Computed values

Ba2VO(PO4)2 (space group C2/c) by r2SCAN+U => T_ord (mean field) 1.6 K, Curie-Weiss temperature θCW 1.6 K
Sr3InTi2O9 (space group P-3m1) by r2SCAN meta-GGA => T_ord (mean field) 114 K, Curie-Weiss temperature θCW 114 K, energy span of the magnon dispersion 716 meV
Sr2Cu(PO4)2 (space group C2/m) by r2SCAN+U => T_ord (mean field) 42 K, Curie-Weiss temperature θCW -43 K, energy span of the magnon dispersion 22 meV, fastest spin-wave speed 17 km/s
CaReBr6 (space group R-3) by r2SCAN+rVV10 => T_ord (mean field) 28 K, Curie-Weiss temperature θCW -83 K
Na2Mn3Cl8 (space group R-3m) by r2SCAN+U => T_ord (mean field) 9.2 K, Curie-Weiss temperature θCW 6.8 K; vs experiment: Curie-Weiss temperature = -4.6 K (from the magnetic susceptibility, on a powder)
GaCrTe3 (space group Pnma) by r2SCAN+rVV10 => T_ord (mean field) 228 K, Curie-Weiss temperature θCW 228 K, energy span of the magnon dispersion 70 meV, spin-wave stiffness 29 meV Å², exchange stiffness constant Aex 0.24 pJ/m
MgCo2Ga3 (space group Cmcm) by r2SCAN meta-GGA (remark: The state that began with all its spins parallel has lost its moments, and lies 24 meV per spin above this order in r2SCAN, which is far less than parallel spins do in the model. So its spins don't follow the model, and none of these values can be relied on) => T_ord (mean field) 744 K, Curie-Weiss temperature θCW -491 K, energy span of the magnon dispersion 654 meV
Sr3ScHf2O9 (space group P-3m1) by r2SCAN meta-GGA => T_ord (mean field) 112 K, Curie-Weiss temperature θCW 112 K, energy span of the magnon dispersion 774 meV
Mn(AsF6)2 (space group P-1) by r2SCAN+U+rVV10 => T_ord (mean field) 5.3 K, Curie-Weiss temperature θCW -8.7 K
La3YCu2O8 (space group P4mm) by r2SCAN meta-GGA => T_ord (mean field) 342 K, Curie-Weiss temperature θCW -326 K, energy span of the magnon dispersion 496 meV, fastest spin-wave speed 120 km/s
Tl2ReBr6 (space group Fm-3m) by r2SCAN+rVV10 => T_ord (mean field) 47 K, Curie-Weiss temperature θCW -142 K, energy span of the magnon dispersion 16 meV, fastest spin-wave speed 13 km/s
VOSe (space group P3m1) by r2SCAN meta-GGA => T_ord (mean field) 576 K, Curie-Weiss temperature θCW 576 K, energy span of the magnon dispersion 331 meV
Tl3Fe2S4 (space group Pnma) by r2SCAN meta-GGA => T_ord (mean field) 1020 K, Curie-Weiss temperature θCW -520 K, fastest spin-wave speed 42 km/s, lowest spin-wave speed c_min 9.2 km/s
VCoNiZn (space group P4mm) by r2SCAN meta-GGA => T_ord (mean field) 186 K, energy span of the magnon dispersion 179 meV
YSc5Al3 (space group P63/mcm) by r2SCAN meta-GGA => T_ord (mean field) 131 K, Curie-Weiss temperature θCW 131 K, energy span of the magnon dispersion 127 meV
Ba3YSn2O9 (space group P-3m1) by r2SCAN meta-GGA => T_ord (mean field) 89 K, Curie-Weiss temperature θCW 88 K, energy span of the magnon dispersion 601 meV
CeMn(AsO4)2 (space group I-4m2) by r2SCAN+U => T_ord (mean field) 7.2 K, Curie-Weiss temperature θCW -8.8 K, energy span of the magnon dispersion 0.83 meV, fastest spin-wave speed 0.62 km/s, lowest spin-wave speed c_min 0.07 km/s
VPdAu (space group I4mm) by r2SCAN meta-GGA => T_ord (mean field) 808 K, Curie-Weiss temperature θCW -1110 K, energy span of the magnon dispersion 256 meV, fastest spin-wave speed 89 km/s
Li3PaV2S6 (space group C2/m) by r2SCAN meta-GGA => T_ord (mean field) 285 K, Curie-Weiss temperature θCW -267 K
SrAl(PO4)2 (space group P-3m1) by r2SCAN meta-GGA => T_ord (mean field) 141 K, Curie-Weiss temperature θCW 141 K, energy span of the magnon dispersion 733 meV
Cr2ReO6 (space group P4_2/mnm) by r2SCAN+U => T_ord (mean field) 205 K, Curie-Weiss temperature θCW 128 K
ordered VSe0.5S1.5 (space group C2/m) by r2SCAN meta-GGA => T_ord (mean field) 610 K, Curie-Weiss temperature θCW 598 K, energy span of the magnon dispersion 467 meV
Ca2InMoO6 (space group C2/m) by r2SCAN+U => T_ord (mean field) 14 K, Curie-Weiss temperature θCW -14 K
KTiBr3 (space group P1) by r2SCAN+U+rVV10 => T_ord (mean field) 446 K, Curie-Weiss temperature θCW -390 K, energy span of the magnon dispersion 147 meV